When NaLaSe2O6 (P21/c, No. 14) is calculated with r²SCAN, the energy above hull is 0.0 meV/atom, the cohesive energy is 4.62 eV/atom and the density is 4.69 g/cm³. When full-Heusler SnPd2Sc is calculated with r²SCAN, the volume is 18 Å³/atom. Experiment gives it a volume of 17.19 Å³/atom (diffraction).